Computed values

Crystal; Symmetry; System; experimental value; Functional; Remark; Result
H3NO6Sr2; P-62m; F_O; -; DD-RSH-CAM; -; "transition level above valence band (+1/0) 2.65 eV; transition level below conduction band (+1/0) 4.88 eV; transition level above valence band (0/-1) 3.56 eV; transition level below conduction band (0/-1) 3.97 eV"
VO2; P-1; at 300 K; -; r²SCAN+U; -; "median free path (heat carriers) 18 nm; median speed (heat carriers) 3.7 km/s; median lifetime (heat carriers) 4.1 ps"
C14H14F2N2NiO10S2; P-1; -; -; r²SCAN+rVV10; -; mean Bader basin volume (F) 14.5 Å³
MnN3Sr3; P6_3/m; -; -; r2SCAN meta-GGA; -; volume 19.0 Å³ per atom
O12Sc4Zr3; P1; -; -; r2SCAN meta-GGA; -; "shear modulus 80.5 GPa; Young's modulus 212 GPa; Poisson ratio 0.32; density 4.81 g/cm³; hydrostatic bulk modulus 193 GPa; universal anisotropy index 0.61"
Au (001)/Sc2Si2O7 (110); -; -; -; r²SCAN+rVV10; this method failed a lab check: a work of adhesion's change between two substrates; "work of separation 0.590 J/m²; work of adhesion (at most twice the metal's surface energy) 0.594 J/m²; contact angle 125 degrees"
MnO6PdSr2; R-3; -; -; r²SCAN+U; -; "field gradient Vzz (Sr) 3.03 ×10²¹ V/m²; field gradient's asymmetry (Sr) 0.00; quadrupole coupling size (Sr) 22.3 MHz; highest NQR line (Sr) 3.72 MHz; field gradient Vzz (Mn) -0.168 ×10²¹ V/m²; field gradient's asymmetry (Mn) 0.00"
ScAl3 (110) (Pm-3m) grown on CuGaS2 (101) (I-42d); -; -; -; r²SCAN+rVV10; -; "shortest distance across 2.37 Å; interface dipole -1.34 eV"
Co8Au; I4/mmm; (001) surface, 7.1 Å film; -; DFT (PBEsol); -; "density of states within about 0.2 eV of the Fermi level 1.107 states/eV per atom; spin polarisation near the Fermi level -74.85 %; largest spin moment on one atom 1.862 μB"
rock-salt CaS; Fm-3m; -; volume 23.03 Å³/atom (diffraction); r²SCAN+rVV10; -; volume 22.8 Å³ per atom
Cl6NaNb; P2_1/c; -; -; r²SCAN+rVV10; -; elastic constant (C46) 0.3 GPa
BaN10Si7; Pc; V_Si, site 2a at 0.42 0.03 0.34; -; r²SCAN with HSE06 band edges; further charges may be stable; "unpaired electrons (charge +4) 0.00; unpaired electrons (charge +3) 1; unpaired electrons (charge +2) 0.00; unpaired electrons (charge +1) 1; unpaired electrons (charge -2) 2; unpaired electrons (charge -3) 1"
Tl2Nb3Br9; C2/m; -; -; r²SCAN+rVV10; -; band centre from the valence band top (filled shells, Br 4p) -3.65 eV
La2RhAgZn; P21/m; -; -; r2SCAN meta-GGA; -; resistivity times mean free path along worst axis 37.5 ×10⁻¹⁶ Ω m²
IrBiP; P21/c; -; -; r2SCAN meta-GGA; -; "mean Bader basin volume (Ir) 19.3 Å³; mean Bader basin volume (Bi) 23.4 Å³; mean Bader basin volume (P) 17.0 Å³"
rocksalt PbSe; Fm-3m; -; volume 28.67 Å³/atom (298 K, diffraction); PET-OMat-S (machine-learned potential); -; volume 30.0 Å³ per atom